Computed values

We ran r2SCAN+rVV10 on BeGeN₂ (R3m, no. 160) and found that its mean atomic volume is 9.3 Å³/atom.

We ran HSE on YAu₂Tl (Fm-3m, no. 225) and found that its lowest ω_opt(Γ) (< 0 if imaginary) is 66.84 cm^-1.

We ran r²SCAN on Ta₂NbAl₂ (P4/mbm, no. 127) and found that its g(EF) is 0.31 per eV per atom.

When TmNi₂Al₃ (P6/mmm, no. 191) is calculated with r²SCAN, the G is 81.5 GPa, the Young's modulus is 202 GPa, the Poisson ratio is 0.24, the density is 6.62 g/cm^3, the incompressibility K is 127 GPa and the universal anisotropy index A^U is 0.05.

We ran r²SCAN on Nb3Se4 (P63/m) (at 300 K) and found that its v_median of heat carriers along the axis of smallest κ is 1.9 km/s and its median relaxation time τ of the heat carriers in the most thermally resistive direction is 22 ps.

Measurements on NiC2N2S2 (C2/m) find a volume of 15.96 Å³/atom (2 K, diffraction). We ran LDA on NiC₂N₂S₂ (C2/m, no. 12) and found that its mean atomic volume is 14.4 Å³/atom.

We ran r2SCAN+rVV10 and r2SCAN on BaAu₂SnSe₄ (I222, no. 23) and found that its longitudinal e_max is 0.00 C/m2, its magnitude of the hydrostatic piezoelectric coefficient dh is 0.0 pC/N, its maximum thickness-mode electromechanical coupling coefficient k_t² is 0.0 %, its maximum TSM electromechanical coupling k² is 0.2 %, its largest thin-film piezoelectric coefficient e31,f is 0.08 C/m2 and its max. energy harvesting FoM is 0.06 GPa.

We ran GGA-PBEsol on ZnNi₅ (P-62m, no. 189) and found that its calculated E_gap is 0.00 eV.

We ran r²SCAN on RaHg5 (P6/mmm) and found that its maximum ρλ over the transport axes is 28.3 ×10⁻¹⁶ Ω m².

When Nb₂SnB (P6₃/mmc, no. 194) is calculated with r²SCAN, the elastic modulus c11 is 235 GPa, the elastic modulus c12 is 103 GPa, the elastic modulus c13 is 128 GPa, the elastic modulus c33 is 265 GPa and the elastic modulus c44 is 121 GPa.

When YbICl2 (C2/m) is calculated with r2SCAN+rVV10, the abs(m_spin) on Yb (SOC) is 0.62 μB.

We ran r2SCAN+U on MgFeF₄ (Cmmm, no. 65) and found that its net spin moment is 0.00 μB/atom.